DFT results

Compound	Symmetry	System	experiment	Functional	Remark	ρ(300 K) [μΩ·cm]
Pt$_{5}$ZnP	P4/mmm	-	-	PBEsol + spin-orbit coupling	-	27.0
Ti3CSe	Cmcm	-	-	r2SCAN	-	62.0
HfSn	P2$_{1}$3	-	-	PBEsol + spin-orbit coupling	-	130.0
MgIr2	P63/mmc	-	-	r2SCAN	-	37.0
FeCuSb	P4/nmm	-	-	PBEsol	-	21.0
SrMg2InSn	I4mm	-	-	PBEsol	-	15.3
CaPtIn$_{2}$	Cmcm	-	resistivity = 20 μΩ cm (295 K)	r2SCAN	-	15.0
La3V2N6	I4/mmm	-	-	r2SCAN	-	73.0
ZrCo$_{2}$Si$_{2}$	I4/mmm	-	-	r2SCAN	-	12.0
BaTl$_{2}$	P6$_{3}$/mmc	-	-	r2SCAN	-	39.0
TiRuPdGa	I$\bar{4}$m2	on the lattice of ZrRuPdGa	-	PBEsol	-	26.9
Zr$_{3}$Ti$_{3}$Si$_{2}$P	P$\bar{6}$2m	-	-	r2SCAN	doubtful	37.0
HfNb2TaN4	P3m1	-	-	PBEsol	-	24.9
WMoAl$_{2}$	Pm	on the lattice of WMoNi2	-	PBEsol	-	12.4
Ni$_{5}$CuAl$_{4}$	P4/mmm	-	-	PBEsol	-	6.7
CaAuSn	Imm2	-	-	r2SCAN	-	35.0